Simulation summary

Cu-In-Sn compound CuInSn2 (#160)
functional: r2SCAN meta-GGA
field gradient Vzz (Cu): 1.92 ×10²¹ V/m²
field gradient's asymmetry (Cu): 0.00
quadrupole coupling size (Cu): 10.2 MHz
highest NQR line (Cu): 5.12 MHz
field gradient Vzz (In): -7.14 ×10²¹ V/m²
field gradient's asymmetry (In): 0.00

AgCuIn2Sn2S8 (Imm2)
functional: r2SCAN + SOC
remark: The undoped crystal's own electrons and holes change the coefficient by 10 μV/K or more up to 10¹⁸ per cm³ at 600 K and up to 10¹⁹ at 900 K, and the second set's often at heavier doping and lower temperature too. Those values, of which some even have their sign reversed, hang on the gap, and on giving electrons and holes the same relaxation time. r2SCAN usually makes a gap too narrow. HSE06 gives these bands a gap of 1.38 eV
undoped Seebeck coefficient with scattering by density of states (600 K): -537 μV/K
undoped Seebeck coefficient with scattering by density of states (900 K): -338 μV/K

Ti-Mn-Pt compound Ti2MnPt (#123)
functional: r2SCAN meta-GGA
superconducting gap: 0.17 meV
gap spread: 66 %
London penetration depth: 51 nm
coherence length: 370 nm
Sommerfeld coefficient with phonon enhancement: 9.1 mJ/(K² mol of formula units)
states of both spins at Fermi level: 0.64 per eV per atom

cerium tetraboride (CeB4) (#127)
functional: r2SCANh
volume: 11 Å³/atom
experimental value: volume 10.64 Å³/atom (diffraction)

Pt-Cu-Zn compound Pt6CuZn10 (#162)
functional: r2SCAN meta-GGA
field gradient Vzz (Cu): 2.88 ×10²¹ V/m²
field gradient's asymmetry (Cu): 0.00
quadrupole coupling size (Cu): 15.3 MHz
highest NQR line (Cu): 7.67 MHz

P-3m1 CaMg2N2(0001) on Fm-3m PbSe(100)
functional: r2SCAN+rVV10 with HSE06 band edges
valence offset (film less substrate): -0.50 eV

MoTaSe2Te2 (#156), +1.6% biaxial strain in the (0001) plane
functional: rVV10
volume: 25 Å³/atom

LiSrYSe3 (lithium strontium yttrium selenide) (#12)
functional: HSE06 hybrid DFT
theoretical band gap: 2.1 eV

Cs2ThO3 (C2/m)
functional: r2SCAN meta-GGA
energy above hull: 0.0 meV/atom
cohesive energy: 5.33 eV/atom
density: 6.75 g/cm³
formation energy with spin-orbit coupling: -2.697 eV/atom
experimental value: Cs2ThO3 (cubic): density 6.349 g/cm³ (theoretical (X-ray) density)

CuSc5S4 (copper scandium sulfide) (#12)
functional: r2SCAN meta-GGA
elastic constant (C11): 159 GPa
elastic constant (C12): 78.3 GPa
elastic constant (C13): 55.3 GPa
elastic constant (C22): 178 GPa
elastic constant (C23): 44.3 GPa
elastic constant (C33): 184 GPa

Fr4PtS (francium platinum sulfide) (#123)
functional: r2SCAN shifted to the HSE06 gap
refractive index at long wavelengths: 2.17
electronic permittivity: 4.72
refractive index at 589 nm: 2.42
birefringence at long wavelengths: 0.013
birefringence at 589 nm: 0.034
onset of direct absorption at 1 per μm: 1.96 eV

Ba2MgP2 (barium magnesium phosphide) (#72), electrons
functional: HSE06 + SOC
Seebeck coefficient at 300 K (doping 1e+18 per cm³): -384 μV/K
Seebeck coefficient at 300 K (doping 1e+19 per cm³): -196 μV/K
Seebeck coefficient at 300 K (doping 1e+20 per cm³): -59 μV/K
Seebeck coefficient at 300 K (doping 1e+21 per cm³): -39 μV/K